Simulation summary

formula	symmetry	method	formation energy [eV per atom]	experiment
Bi2O2Se	I4/mmm	LDA	-1.19	formation enthalpy -437.7 kJ/mol, or -0.9072 eV/atom (298 K, temperature dependence of measured decomposition pressure)
Sr2RhAl intermetallic	R3m, No. 160	LDA	-0.43	-
RhRu7 intermetallic	Fm-3m, No. 225	r2SCAN	0.10	-
Ba2AgAuZn	P21/m	r2SCAN	-0.44	-